Mg2RuGa3 in R-3m by DFT (r2SCAN) => lattice parameter a 5.235 Å, unit-cell edge length c 12.43 Å, density 6.062 g/cm3, ⟨d_NN⟩ 2.688 Å, mean separation ⟨d⟩ between gallium and its 12 closest neighbors 2.816 Å
calomel (dimercury dichloride) by revPBE (remark: it relaxed far from the starting structure) => lattice parameter a 5.548 Å, unit-cell edge length c 11.249 Å; vs observed: a = 4.46, c = 10.91 Å (HgCl type)
Hg₃Se₂Br₂ in #12 by r²SCAN+D3 => lattice parameter a 17.603 Å, lattice parameter b 9.382 Å, unit-cell edge length c 9.878 Å, angle between the a and c axes 90.56 deg; vs observed: a = 17.529, b = 9.408, c = 9.775 Å (on the paper's own axes)
AlGa₆YN₈ in #111 by hybrid DFT (HSE06) => lattice parameter a 4.579 Å, unit-cell edge length c 9.146 Å